DFT results

## GdCuSnTe3 in Cmcm
r2SCAN+rVV10 results
mean Bader charge (Gd): 1.69 e
mean Bader charge (Cu): 0.12 e
mean Bader charge (Sn): 0.83 e
mean Bader charge (Te): -0.88 e

## LaPtZn2Ga in Imm2
r²SCAN results
interband ε2 (3 eV): 9.5
interband ε2 (5 eV): 6.3

## Zr2CoSi2 in Immm, lattice parameters set to Zr2PdSi2 values
r²SCAN results
lowest optical phonon at the zone centre (negative if imaginary): 149.9 cm⁻¹

## CsPmSnS3 in P2_1/m
r2SCAN+rVV10 results
mean Bader basin volume (Cs): 38.4 Å³
mean Bader basin volume (Pm): 18.5 Å³
mean Bader basin volume (Sn): 24.3 Å³
mean Bader basin volume (S): 35.0 Å³

## NaCl-type thorium nitride
r²SCAN results
bulk modulus: 187 GPa
observed: bulk modulus = 175 GPa (298 K)

## Y2PdAg in P4/mmm
r²SCAN results
elastic constant (C11): 117 GPa
elastic constant (C12): 66.7 GPa
elastic constant (C13): 66.6 GPa
elastic constant (C33): 111 GPa
elastic constant (C44): 28.9 GPa
elastic constant (C66): 31.2 GPa

## wurtzite cadmium(II) selenide, Se_Cd
HSE06 results
zero phonon line (electron capture at charge +1): 1.14 eV
relaxation energy (electron capture at charge +1): 0.57 eV
mean phonon energy (electron capture at charge +1): 20 meV
lower bound on the Huang Rhys factor (electron capture at charge +1): 28.9
classical barrier to nonradiative capture (electron capture at charge +1): 0.14 eV
emission peak if radiative (electron capture at charge +1): 0.57 eV

## Ag3RuBr2F6 in C2/m
r²SCAN results
quadrupole coupling size (Br): 130 MHz
highest NQR line (Br): 68.2 MHz

## TiPt2S2Se4 in P3m1
PBEsol+DMFT results
largest lasting moment of a d shell in the paramagnet: 0.046 μB
largest instantaneous moment of a d shell: 1.444 μB

## Cu3Au12Zn in P4/mmm
r²SCAN results
permittivity at 633 nm (ε1): -11
permittivity at 633 nm (ε2): 4.5

## Y5SiTe5 in C2/m
HISS results
density of states within about 0.4 eV of the Fermi level: 0.211 states/eV per atom

## SrAlH4I in C2/m
r²SCAN results
mean Bader charge (Sr): 1.57 e
mean Bader charge (Al): 2.30 e
mean Bader charge (H): -0.78 e
mean Bader charge (I): -0.75 e

## CsH3P2O6(010) in P-1, outermost layer half a layer of H2O2, subsurface Cs (out of CsH) and O, from the bulk band edges
r²SCAN results
surface ionization energy: 5.70 eV

## BaPd2AsP in I4/mmm
r²SCAN results
nearest neighbours (Pd–P): 2.43 Å
nearest neighbours (Pd–As): 2.62 Å
nearest neighbours (Ba–P): 3.37 Å

## Cs2MnBr4Cl2 in I4/mmm
HSE06 results
computed least direct gap: 1.22 eV

## La2Co2Si in C2/c
r²SCAN results
volume: 19.6 Å³ per atom

## Ba4SnP4 in P4_2/nmc
r2SCAN+rVV10 results
remark: without LO-TO splitting
highest zone-center phonon: 316 cm⁻¹

## NaV3S6 in P-1, spin-restricted
r²SCAN results
volume: 19.7 Å³ per atom

## AuCu in P-6m2
EAM (force field) results
volume: 14.6 Å³ per atom
observed: AuCu (P4/mmm): volume = 14.39 Å³/atom (diffraction)

## GaTeSe2 in Pm
r2SCAN+rVV10 results
energy above hull: 97 meV/atom
cohesive energy: 3.08 eV/atom
density: 5.08 g/cm³
formation energy with spin-orbit coupling: -0.344 eV/atom

## Zr6CrSb2 in P-62m
r²SCAN results
states at the Fermi level per eV per atom of its element (Zr 4d): 0.84
states at the Fermi level per eV per atom of its element (Cr 3d): 0.68
states at the Fermi level per eV per atom of its element (Sb 5s): 0.006
states at the Fermi level per eV per atom of its element (Sb 5p): 0.087

## Y2BiO5(102) in P2_1/c, outermost layer 6 O (out of 10 O), subsurface YBi
r²SCAN results
work function: 6.00 eV

## Fe2Co3Sn in P-3m1
GGA-PBEsol results
volume: 12.2 Å³ per atom

## Fe6OF11 in P1
r2SCAN+U results
nearest neighbours (Fe–O): 1.82 Å
nearest neighbours (Fe–F): 1.98 Å